Simulation summary

Formula	Space group	Case	Functional	Remark	Result	expt.
YAg$_{6}$Zn$_{6}$	Immm	-	r2SCAN	-	resistivity–mean free path product along the worst axis 16.7 ×10⁻¹⁶ Ω m²	-
HfZr$_{14}$Nb	Amm2	-	r2SCAN	-	Nb NQCC (absolute value) 31.2 MHz; frequency of the uppermost Nb NQR line 5.20 MHz	-
Na6Fe3P4O16	P-1	-	a learned potential, harmonic, on a structure that the potential relaxed and DFT didn't	-	MLIP-predicted lowest ω$_{opt}$(Γ) (< 0 if imaginary) 63 cm^-1; highest Γ-point phonon frequency without LO-TO splitting (machine-learning potential) 1138 cm^-1; minimum phonon frequency over cell-doubling q-points with a machine-learned interatomic potential (negative values denote imaginary frequencies) 27 cm^-1; largest imaginary phonon frequency from a machine-learning potential (given as negative, 0 if none) 0 cm^-1; highest phonon frequency from a machine-learned interatomic potential 1155 cm^-1; mean phonon frequency ⟨ω⟩ (MLIP) 426 cm^-1	-
Rb$_{2}$NaAlO$_{3}$	C2/m	-	r²SCAN+rVV10	-	formation energy -2.17 eV per atom	-
BaRhSn	Pnma	-	r2SCAN	-	magnetic moment per atom 0.00 Bohr magnetons per atom	-
Pt$_{3}$B$_{2}$	R$\bar{3}$c	-	r2SCAN	-	formation energy -0.25 eV per atom	-
Sr$_{4}$PdIn$_{3}$	Pmm2	-	r2SCAN	-	Sr-4d N(E$_{F}$) per eV per Sr atom 0.39; Pd-4d N(E$_{F}$) per eV per Pd atom 0.15; In-5s N(E$_{F}$) per eV per In atom 0.026; In-5p N(E$_{F}$) per eV per In atom 0.69	-
Cu$_{2}$GeSb$_{2}$S$_{6}$	Cm	-	optB86b-vdW	-	magnetic moment per atom 0.00 Bohr magnetons per atom	-
BaZnGaF7	P21/c	-	r2SCAN	-	high-frequency dielectric constant ε$_{∞}$ 2.37; ε$_{0}$ − ε$_{∞}$ 6.70; index of refraction 1.54; optical birefringence 0.019; below-gap reflectance 0.045; electronic polarizability 9.78 Å³ per formula unit	-
YScAl	P6$_{3}$/mmc	(10$\bar{1}$3) face	r2SCAN	-	surface formation energy 1.27 J/m²	-
PtGeSeS$_{2}$	C2/m	-	r²SCAN+SOC	The undoped crystal's own electrons and holes change the coefficient by 10 μV/K or more up to 10¹⁸ per cm³ at 900 K, and the second set's often at heavier doping and lower temperature too. Those values hang on the gap, and on giving electrons and holes the same relaxation time. r2SCAN usually makes a gap too narrow. HSE06 gives these bands a gap of 1.72 eV	intrinsic thermopower along the third most conductive direction at 900 K -338 uV/K	-
CsAg$_{3}$S$_{2}$	C2/m	-	r2SCAN	-	mean atomic volume 24.4 Å³ per atom	volume = 24.09 Å³/atom (diffraction)
Bi$_{2}$AsS$_{2}$	C2/m	F$_{\mathrm{S}}$ defect, Wyckoff position 4i (0.33, 0, 0.42), at the chemical potential limit that most favours the defect	r²SCAN+rVV10 with HSE06 band edges	further charges may be stable	ΔH$_{f}$ (E$_{F}$ = E$_{VBM}$ + E$_{g}$/2) 0.65 eV	-
Ta6O13(TeO3)2	P63/m	interstitial Te	DD-RSH-CAM	further charges may be stable	(−/2−) CTL above the VBM 3.76 eV; (−/2−) CTL below the CBM 1.52 eV	-
MgLa$_{2}$SiO$_{6}$	I4/m	under biaxial strain of +2.4% in the (001) plane	HSE06	-	calculated direct band gap 5.268 eV; strain energy 12.76 meV/atom; average of the two in-plane principal stresses (tension taken as positive) 7.624 GPa	-
YCo$_{2}$Zn	R3m	-	HSE06	doubtful	formation energy -0.22 eV per atom	-
Ag4Sn2S2TeSe3	P1	-	HISS	-	calculated band gap E$_{g}$ 1.28 eV	-
a-In$_{11}$Ge$_{25}$Si$_{20}$Se$_{44}$ (at.%)	-	-	r²SCAN with HSE06's shift	a learned potential made the glass	refractive index (1550 nm) 3.555	-
Nb8Cu	I4/mmm	-	r2SCAN	-	D$_{calc}$ 8.557 g/cm3; average nearest-neighbor distance 2.797 Å; unit-cell edge length a 9.628 Å; cell length c 3.378 Å; ⟨d⟩ from the Cu site to its 14 NNs 2.982 Å	-
Ag$_{2}$HfTeO$_{6}$	Fm$\bar{3}$m	-	r2SCAN	-	distance to the convex hull 35 meV/atom; cohesive energy E$_{c}$ 4.72 eV per atom; D$_{calc}$ 8.22 g/cm3; E$_{form}$ (SOC) -1.570 eV per atom	-
MoTlCl$_{6}$	Fm$\bar{3}$m	-	LDA	doubtful: it includes the strain energy of another functional's geometry	formation energy -0.92 eV per atom	-
monoclinic digallium trisulfide	-	V$_{\mathrm{Ga}}$ defect, 4a site (0.16, 0.4, 0.49), most favorable growth conditions for the defect	r²SCAN with HSE06 band edges	further charges may be stable	ΔH$_{f}$ (E$_{F}$ = E$_{VBM}$ + E$_{g}$/2) 1.43 eV	-
Zr$_{5}$TaRu$_{4}$	P4/mmm	-	r2SCAN	-	Zr-4d N(E$_{F}$) per eV per Zr atom 0.35; Ta-5d N(E$_{F}$) per eV per Ta atom 0.81; Ru-4d N(E$_{F}$) per eV per Ru atom 0.21	-
YCo2NiGa4	R-3m	-	r2SCAN	-	V$_{zz}$ at the Y nucleus -0.83 ×10²¹ V/m²; Y-site field-gradient asymmetry parameter 0.81; V$_{zz}$ at the Co nucleus -0.89 ×10²¹ V/m²; Co-site field-gradient asymmetry parameter 0.29; Co NQCC (absolute value) 9.05 MHz; frequency of the uppermost Co NQR line 1.92 MHz	-
CaMg$_{2}$Sb$_{2}$(0001) with a Te$_{3}$SeO$_{8}$(001) overlayer	-	-	r²SCAN+rVV10	-	separation work 0.44 J/m²; shortest film–substrate distance 2.06 Å; interface dipole potential step ΔV -0.52 eV	-
CoNi$_{4}$Al$_{5}$	P4/mmm	-	r2SCAN	-	saturation magnetization 0.064 T; spin polarization ratio at the Fermi level 8 %	-
SmMnO$_{3}$ (samarium manganite)	Pnma	-	r2SCAN	-	formation energy -3.00 eV per atom	-
orpiment (arsenious sulfide)	P2$_{1}$/c	-	r²SCAN0	-	calculated band gap E$_{g}$ 3.61 eV	band gap = 2.5 eV (monoclinic)
Cs$_{2}$Al$_{2}$P$_{2}$S	C2/m	under biaxial strain of +2% in the (001) plane	HSE06	-	lowest q = 0 optical phonon frequency ν$_{opt}$ (minus sign if imaginary) 49.44 cm^-1	-
PdNi4	I4/m	(110) surface, 4.0 Å film	r2SCAN	-	magnetic moment per atom 0.77 Bohr magnetons per atom	-
Ta$_{3}$PdAu	I4mm	-	r2SCAN	-	Ta 5d PDOS per atom integrated over occupied states 4.0; Ta 5d-band center vs. E$_{F}$ (occupied states) -2.20 eV; Pd 4d PDOS per atom integrated over occupied states 9.2; Pd 4d-band center vs. E$_{F}$ (occupied states) -3.56 eV; Au 5d PDOS per atom integrated over occupied states 9.5; Au 5d-band center vs. E$_{F}$ (occupied states) -5.35 eV	-
Ce$_{2}$MnSe$_{4}$	P2$_{1}$	-	r2SCAN	-	mean atomic volume 26.9 Å³ per atom	-